According to DSH, orthorhombic RbCa2TaO5 [Immm] has a calculated band-gap energy of 6.29 eV.
According to HSE06 hybrid DFT, trigonal CsRbMgFeH6 [P3m1] has a calculated band-gap energy of 3.65 eV.
According to PBEsol+D3, monoclinic ordered BBr1.5I1.5 [Pm] (under 6 GPa pressure) has a calculated band-gap energy of 2.16 eV.
At the r²SCAN+rVV10 level, TlInCl2 [P4mm] shows a calculated band-gap energy of 2.39 eV.
According to HSE06 hybrid DFT, tetragonal YCu2Ga2 [I4/mmm] (same cell size and shape as YZn2Ga2) has a calculated band-gap energy of 0.00 eV.
At the r2SCAN meta-GGA level, BaSrSiO4 [P21/m] shows a calculated band-gap energy of 5.38 eV.
According to HSE06 hybrid DFT, hexagonal BaZnOTe [P63mc] has a calculated band-gap energy of 2.96 eV.
According to rMS-RPBEl, In3Al4P4As3 [R3m] (on the lattice of In3Al4P4Sb3) has a calculated band-gap energy of 0.52 eV.
At the PBEsol+DMFT level, tetragonal MnPd2Al [I4/mmm] (same cell size and shape as MnPd2Ga) shows a calculated band-gap energy of 0.00 eV.
At the DFT-LDA level, trigonal SrRuIrSe6 [P312] shows a calculated band-gap energy of 0.00 eV.
At the HSE06 hybrid DFT level, BaSr3Mn4O12 [P-6m2] shows a calculated band-gap energy of 3.48 eV.
At the HSE06 hybrid DFT level, tetragonal ordered Sr0.25Ca0.75Se [P4/mmm] shows a calculated band-gap energy of 2.98 eV.
As measured, GaSe (P63/mmc) has a band gap of 1.94 eV (photoconductivity onset). According to HSE06+D3, beta-gallium selenide [P63/mmc] has a calculated band-gap energy of 1.76 eV.
According to DD-RSH-CAM, C12H4Cl4S4 [P21/c] (at 2 GPa) has a calculated band-gap energy of 4.24 eV.
According to HSE06 hybrid DFT, C9H16O [P31] has a calculated band-gap energy of 7.15 eV.
According to DD-RSH-CAM, rhombohedral CsYS2 [R-3m] (same cell size and shape as CsLaS2) has a calculated band-gap energy of 3.94 eV.
At the PBEsol+D3(BJ) level, tetragonal Mg4In3Sn [P4/mmm] shows a calculated band-gap energy of 0.00 eV.
According to HSE06 hybrid DFT, hexagonal SrAuSb [P63/mmc] has a calculated band-gap energy of 0.00 eV.
At the HSE06 hybrid DFT level, hexagonal Na5Cd3F12 [P-62m] shows a calculated band-gap energy of 0.00 eV.
According to HSE06 hybrid DFT, rhombohedral CaTi4(AsO4)6 [R-3] has a calculated band-gap energy of 4.86 eV.
At the r²SCAN+rVV10 level, triclinic TlHg2PuBr8 [P-1] shows a calculated band-gap energy of 1.07 eV.
At the HSE06 hybrid DFT level, cubic Fr2KInCl6 [Fm-3m] shows a calculated band-gap energy of 5.13 eV.
According to r²SCAN+U, cubic CdMnFe4O8 [F-43m] has a calculated band-gap energy of 1.48 eV.
At the HSE03 level, orthorhombic NiRuAl3 [Cmmm] (1:1 superlattice) shows a calculated band-gap energy of 0.00 eV.